r²SCAN predicts that BaSr2O3 (P-3m1) has a lowest optical phonon frequency at Γ (imaginary shown as negative) of 67.74 1/cm, an average linear thermal expansion coefficient at 300 K of 12.81 ppm/°C, a linear thermal expansion coefficient perpendicular to the c axis at 300 K of 12.87 ppm/°C, a linear expansion coefficient α∥c at 300 K of 12.69 ppm/°C, a mean Gruneisen parameter ⟨γ⟩ (300 K) of 1.629 and an isobaric heat capacity Cp at T = 300 K of 139.20 J/(mol K).
r²SCAN predicts that LaAg4Au (F-43m) has a ΔE_hull of 44 meV/atom, a cohesive energy Ec of 3.41 eV/atom, a density of states at the Fermi level of 0.42 per eV per atom, an unrenormalized Sommerfeld coefficient γ0 of 6.00 mJ/(mol K²), a theoretical density of 10.51 g cm⁻³ and a DFT+SOC formation energy of -0.276 eV/atom.
r²SCAN gives Y3CuGa3Sn2 (P-62m) a ΔE_hull of 109 meV/atom, a cohesive energy Ec of 4.09 eV/atom, a density of states at the Fermi level of 0.34 per eV per atom, an unrenormalized Sommerfeld coefficient γ0 of 7.29 mJ/(mol K²), a theoretical density of 6.56 g cm⁻³ and a DFT+SOC formation energy of -0.612 eV/atom.
PBEsol+DMFT gives LaRuGeSi (P21/m) an electronic heat capacity coefficient of 4.036 mJ/(mol K²).
r2SCAN+rVV10 predicts that CeUPo4 (Imm2) has a cohesive energy Ec of 4.32 eV/atom, a density of states at the Fermi level of 0.61 per eV per atom, an unrenormalized Sommerfeld coefficient γ0 of 8.58 mJ/(mol K²), a theoretical density of 9.67 g cm⁻³ and a DFT+SOC formation energy of -0.859 eV/atom.
r²SCAN gives Li4CuAuSb2 (P-4m2) a ΔE_hull of 32 meV/atom, a cohesive energy Ec of 2.87 eV/atom, a density of states at the Fermi level of 0.004 per eV per atom, an unrenormalized Sommerfeld coefficient γ0 of 0.08 mJ/(mol K²), a theoretical density of 6.65 g cm⁻³ and a DFT+SOC formation energy of -0.529 eV/atom.
r2SCAN+DMFT at 600 K with a fixed double counting gives CoSi (cobalt monosilicide) (P21/c) (double counting: fixed, bands: r2scan, kelvin: 600) a magnetic-ion contribution to the states at the poorer edge of the DMFT gap (0 if there is no gap or a wide band sets it) of 0.00 % and an electronic heat capacity coefficient by DMFT of 1.2 mJ/(mol K²). As measured, CoSi (P213) has a Sommerfeld coefficient of 1 mJ/(mol K²) (at a low temperature, from the heat capacity, on a single crystal).
r²SCAN predicts that La3Rh7Ge2 (R-3m) has a ΔE_hull of 42 meV/atom, a cohesive energy Ec of 5.58 eV/atom, a density of states at the Fermi level of 0.84 per eV per atom, an unrenormalized Sommerfeld coefficient γ0 of 23.8 mJ/(mol K²) and a theoretical density of 9.74 g cm⁻³.